RbFeSe2 (C2/c) / r²SCAN+rVV10 / hole mass (at 13° from c) 0.63 m_e / hole mass (along b) 1.0 m_e / hole mass (at 13° from the normal to the bc plane) 4.7 m_e
Li3Co9O16 (P1) / HSE06 / calculated band gap 1.84 eV
KCdCrBr6 (P312) / HLE17 / largest spin moment on one atom 3.356 μB
B2 BeCu (110) surface / GGA-PBEsol / work function 5.15 eV
Mg2ZnN2 (I4/mmm), N vacancy / r²SCAN with HSE06 band edges (remark: further charges may be stable) / emission width at 300 K (electron capture at charge +2) 0.34 eV
monoclinic BiTl2AsTe4 (P2/m) / r²SCAN+rVV10 / mean Bader basin volume (Tl) 31.4 Å³ / mean Bader basin volume (Bi) 26.5 Å³ / mean Bader basin volume (As) 21.4 Å³ / mean Bader basin volume (Te) 37.5 Å³
cubic InHg7 (Fm-3m) / r²SCAN / bulk modulus 22 GPa
AgAu5Al4 (Immm) / r²SCAN / calculated band gap 0.00 eV
rhombohedral ZnMgO2 (R-3m) / r²SCAN / mean electron mass 0.31 m_e
trigonal Fe3LaBa2O9 (01-12) surface (P-3m1), terminated by a half-occupied layer of O over BaFeO and 2 O and, on the other side, terminated by a half-occupied layer of O over LaFeO / r²SCAN / mean tensile surface stress averaged over directions 0.7 N/m
monoclinic MgSrP3O2N5 (P2_1/c), point defect V_N, site 4e at 0.32 0.02 0.7 / DD-RSH-CAM (remark: further charges may be stable) / transition level above valence band (-2/-3) 6.72 eV / transition level below conduction band (-2/-3) 0.22 eV
monoclinic NbMoVS6 (Cm), +1% biaxial strain in the (001) plane / rVV10 (remark: without LO-TO splitting) / top optical phonon 388 cm-1
VSe2H, point defect Vac_H^{0} in a sheet, 48-atom cell / GGA-PBEsol / ionization energy 5.54 eV
Ti6CoNi (P-6m2) / r²SCAN / reflectance at 589 nm 52.61 % / refractive index at 589 nm 3.716 / extinction coefficient at 589 nm 3.020 / refractive index at 193 nm 0.872 / extinction coefficient at 193 nm 1.949
hexagonal TlBaSb (10-10) surface (P6_3mc), 4.2 Å film / HSE06 / surface electron affinity 2.86 eV
Ir3NiSi2 (P-4m2) / PET-OMat-S (machine-learned potential) / volume 14.5 Å³/atom
tetragonal SnBe2GeP4 (I-4), point defect O_P / r²SCAN with HSE06 band edges / zero phonon line (electron capture at charge 0) 0.92 eV / relaxation energy (electron capture at charge 0) 0.55 eV / mean phonon energy (electron capture at charge 0) 27 meV / lower bound on the Huang Rhys factor (electron capture at charge 0) 20.2 / classical barrier to nonradiative capture (electron capture at charge 0) 0.06 eV
trigonal barium magnesium niobium oxide (Ba3MgNb2O9) (P-3m1) / HSEsol / static permittivity 34.9; vs experiment: static permittivity 32 (perovskite, ceramic, 2 mol% Mn added, at 9.9 GHz)
Co2FeAl (Fm-3m), Si substituting for Al, 1 in 8 / HLE17 / net spin moment of the cell 40.99 μB / largest spin moment on one atom 2.915 μB
amorphous Zn63In24Ga13 oxide / r²SCAN+rVV10 (remark: a learned potential made the glass; this method failed its lab check; its conductivities tend to be low) / Allen-Feldman thermal conductivity (100 K) 0.459 W/(m K) / Allen-Feldman thermal conductivity (150 K) 0.585 W/(m K) / Allen-Feldman thermal conductivity (200 K) 0.668 W/(m K) / Allen-Feldman thermal conductivity (250 K) 0.724 W/(m K) / Allen-Feldman thermal conductivity (400 K) 0.808 W/(m K) / Allen-Feldman thermal conductivity (500 K) 0.833 W/(m K)
cubic Rh7Yb4As6 (Im-3m), point defect V_Yb^{0}, 34-atom cell / GGA-PBEsol / largest spin moment on one atom 0.240 μB
hexagonal manganese disulphide (MnS2) (P6_3mc), -3.6% biaxial strain in the (0001) plane, other dimensions held / r²SCAN+rVV10 (remark: doubtful) / energy relative to the unstrained cell 27.70 meV/atom
rhombohedral NiAg6F8 (R-3) / r²SCAN+U / magnetisation 0.11 T
tetragonal ZnMgTe2 (P-4m2) / r²SCAN and r²SCAN+rVV10 / static permittivity 8.8
orthorhombic Zr3CN2 (Immm), point defect V_Zr^{0}, site 2a at 0 0 0, Zr-rich / r²SCAN / defect formation energy 4.37 eV
cubic SnPdGe (F-43m) / r²SCAN / nearest neighbours (Pd–Ge) 2.71 Å / nearest neighbours (Pd–Sn) 2.71 Å
rhombohedral copper(II) sulphide (CuS) (R-3m) / r²SCAN+rVV10 / volume 16.6 Å³/atom; vs experiment: CuS (P63/mmc): volume 17.01 Å³/atom (diffraction)
NdSb2O4Cl (P4/mmm) / GGA-PBEsol / lattice constant a 3.803 Å / lattice constant c 8.668 Å / density 6.454 g/cm³ / mean distance to the nearest neighbour 2.331 Å
Hf2FeSi2 (P4/mbm) / r²SCAN / sizes of spin moments (with spin-orbit coupling, Fe) 2.32 μB
cubic RhMnTiGe (F-43m) / r²SCAN / distance to the next valence band 0.00 eV
AlHf2N MAX phase, point defect Ni_i / r²SCAN / binding energy of one added Ni atom 0.56 eV / volume that one added Ni atom takes up 5.7 Å³ / change of the cell's net moment with one Ni atom added 0.00 μB
Ca2Rh12Sb7 (P-6) / r²SCAN / density 9.44 g/cm³ / energy above competing phases -1 meV/atom / cohesive energy 4.74 eV/atom / states at Fermi level 0.65 per eV per atom